DFT results

We ran PBE0 on SnGa$_4$S$_7$ [Pc, No. 7] and found that its calculated bandgap is 3.89 eV. When it is measured, the band gap is 3.1 eV. We ran mBEEF on SnCd$_2$PbSe$_4$ [Pmmm, No. 47] and found that its density of states N(E) averaged over approximately E$_F$ ± 0.2 eV is 0.142 states/eV per atom. We ran r2SCAN on an isolated Cu impurity in GaCoZr [P-62m, No. 189] (remark: it replaces Co; with a chemical potential of -0.14 eV for the replaced atom) and found that its solution enthalpy referenced to the pure solute element is -0.22 eV. When olivine-type NiLiAsO$_4$ is calculated with r2SCAN+U and HSE06, the ion-clamped dielectric constant is 3.28, the ε$_0$ − ε$_∞$ is 4.50, the index of refraction is 1.81, the linear birefringence is 0.038, the below-gap reflectance is 0.083 and the α$_{el}$ is 7.62 Å³ per formula unit. When SnLa$_4$SbTe$_2$ [P2/m, No. 10] is calculated with r2SCAN+rVV10, the calculated bandgap is 0.00 eV. When Sn$_3$Pt$_2$MgCa$_2$ [Cm, No. 8] is calculated with r2SCAN, the optical dielectric constant (real part, 633 nm) is -0.76 and the imaginary part of the relative permittivity at 633 nm is 18. When YTiWO5N [Pna21] is calculated with HSEsol, the formation energy from the elements is -2.73 eV/atom. When Rh$_3$LaB$_2$ [P6/mmm, No. 191] is calculated with r2SCAN, the resistivity–mean free path product along the worst axis is 21.2 ×10⁻¹⁶ Ω m². We ran HSE06+D3(BJ) on Y2H2SeS3 [Pm] (+1.5% uniaxial strain along [010], other dimensions held) and found that its lowest optical phonon frequency at Γ (imaginary shown as negative) is 56.56 cm⁻¹. When ilmenite NiTiO3 [R-3] is calculated with r2SCAN+U, the atomic volume is 10.1 Å³ per atom. In experiments on it, the volume is 10.11 Å³/atom (diffraction). When CoOs(NH3)6(SCN)6 [P-1] is calculated with r2SCAN+rVV10, the ratio of bulk to shear moduli (K/G) is 3.27, the speed of sound (longitudinal) is 3.66 km s⁻¹, the transverse sound velocity is 1.71 km s⁻¹, the Debye-averaged speed of sound is 1.92 km s⁻¹, the Debye temp. is 254 K and the minimum lattice thermal conductivity is 0.78 W/(m K). We ran r2SCAN on Cu3Au-type Cu$_3$Pd and found that its imaginary part of the interband dielectric function at 0.5 eV is 8.5, its imaginary part of the interband dielectric function at 0.75 eV is 7.2, its imaginary part of the interband dielectric function at 1 eV is 14, its imaginary part of the interband dielectric function at 1.25 eV is 23, its imaginary part of the interband dielectric function at 1.5 eV is 23 and its imaginary part of the interband dielectric function at 2 eV is 15. We ran r2SCAN on Ag$_2$SrS$_2$ [P-3m1, No. 164] and found that its lowest optical phonon frequency at Γ (imaginary shown as negative) is 64.43 cm⁻¹. When YTm$_2$Cs$_3$S$_6$ [C2/m, No. 12] is calculated with r2SCAN+rVV10, the shortest Tm–S distance is 2.72 Å, the shortest Y–S distance is 2.76 Å and the shortest Cs–S distance is 3.43 Å. We ran PBEsol on ZnZr$_2$Si [P4/mmm, No. 123] and found that its lowest optical phonon frequency at Γ (imaginary shown as negative) is 104.7 cm⁻¹. We ran HSE06 on a $\mathrm{H_{N}}$ center in a-Al$_{50}$N$_{50}$ (at.%) (site average) (remark: this method missed its lab check in oxides; a learned potential made the glass; only 1 of 6 sites gave a value) and found that its vertical level position in the gap measured from E$_V$, charge change +2 to +1 is 3.08 eV, its vertical charge transition level below the CBM, charge +2 to +1 is 0.52 eV, its vertical level position in the gap measured from E$_V$, charge change -1 to 0 is 2.86 eV and its vertical charge transition level below the CBM, charge -1 to 0 is 0.75 eV.